r²SCAN+rVV10 predicts that monoclinic C₁₁H₈Cl₂N₂OZn (C2/c, No. 15) has a principal component of the electric field gradient at the nitrogen site of -6.18 ×10²¹ V/m², an asymmetry parameter of the electric field gradient at N of 0.07, a magnitude of C_Q(N) of 3.05 MHz, a highest zero-field quadrupole resonance frequency of the N nuclei of 2.35 MHz, a principal component of the electric field gradient at the zinc site of -1.79 ×10²¹ V/m² and an asymmetry parameter of the electric field gradient at Zn of 0.68.
r²SCAN+U, scaled to measurement predicts that tetragonal MgBeF₄ (I4₁/a, No. 88) has a r2SCAN+U-derived photon energy of Mn(II) emission of 2.44 eV.
DFT (r2SCAN) gives Mg3ZnS4 (P-43m) (at 300 K) a 3rd-order/2nd-order force ratio in percent for thermal displacements with classical statistics of 20, a percentage contribution of four-phonon processes to the scattering of heat-carrying phonons of 9 and a percent of lattice heat conduction due to interband phonon tunneling of 2.
DFT (r2SCAN) gives tetragonal La₄PdGe₂ (I4̄2d, No. 122) an ε′(633 nm) of 3.3 and an ε″(633 nm) of 20.
r²SCAN shifted to the HSE06 gap + spin-orbit coupling predicts that rhombohedral NaScTe₂ (R3̄m, No. 166) has a real part of the refractive index at 589 nm with the electric field perpendicular to c of 3.61 and a c-axis refractive index at 589 nm of 2.90.
DFT (r2SCAN) gives Sr2CaSn8 (C2/m) a PDOS(E_F) of strontium 4d orbitals per eV per atom of Sr of 0.23, a PDOS(E_F) of calcium 3d orbitals per eV per atom of Ca of 0.25, a PDOS(E_F) of tin 5s orbitals per eV per atom of Sn of 0.034 and a PDOS(E_F) of tin 5p orbitals per eV per atom of Sn of 0.30.
r²SCAN+U predicts that rhombohedral CoSnO₃ (R3c, No. 161) (remark: without LO-TO splitting) has a top zone-centre optical mode of 695 1/cm.
DFT (r2SCAN) gives In5S8 (F-43m) an abs. cross section per particle volume (small sphere in water, 400–700 nm) of 2.7 μm²/μm³ and an abs. cross section per particle volume (small sphere in water, 700–1350 nm) of 2.7 μm²/μm³.
r²SCAN, against HSE06's band edges predicts that a N interstitial (Nᵢ) in orthorhombic CaF₂ (Pnma, No. 62) has a donor level below the CBM of 6.68 eV, an acceptor energy level E_A measured from the top of the valence band of 5.31 eV and a deepest defect level measured from the nearest band edge of 4.71 eV.
DD-r²SCANH predicts that monoclinic Mg₂ZnO₃ (Cc, No. 9) (+2.4% (001) biaxial strain, out-of-plane dimension fixed) has a computed electronic band gap of 5.5 eV.
DFT (r2SCAN) gives orthorhombic CaSO₃ (Ama2, No. 40) an elastic stiffness C44 of 19.3 GPa, an elastic stiffness C55 of 45.3 GPa and an elastic stiffness C66 of 24.3 GPa.
r²SCAN+U gives monoclinic Ca₂HfMoO₆ (P2₁/c, No. 14) a mean Ca on-site force constant of 117 N/m, a mean Hf on-site force constant of 382 N/m, a mean Mo on-site force constant of 442 N/m and a mean O on-site force constant of 190 N/m.
r²SCAN+rVV10 predicts that tetragonal AgMg₂InTe₄ (I4̄2m, No. 121) has an average electron effective mass of 0.18 m0.
DFT (r2SCAN) gives body-centered cubic V (+1.5% [111] uniaxial strain) a cell volume per atom of 13 Å³/atom. In experiments on unstrained V (Im-3m), the volume is 13.78 Å³/atom (diffraction).
hybrid DFT (HSE06) predicts that rhombohedral CdUO₄ (R3̄m, No. 166) has a maximum phonon frequency ω_max at Γ (HSE06, no NAC) of 701 1/cm, a HSE06 Raman efficiency of the most intense line above 50 cm⁻¹ of 974.2 10⁻⁹ per cm and steradian, a sum of HSE06 scattering efficiencies of all Raman peaks above 50 cm⁻¹ excluding longitudinal optical phonons of 2477.4 10⁻⁹ per cm and steradian and an area of the most intense Raman band as a percentage of the total spectral area (HSE06) of 39 %.
DFT (r2SCAN) gives cubic NiAlGe (F4̄3m, No. 216) an elastic stiffness C11 of 200 GPa, an elastic stiffness C12 of 105 GPa and an elastic stiffness C44 of 68.8 GPa.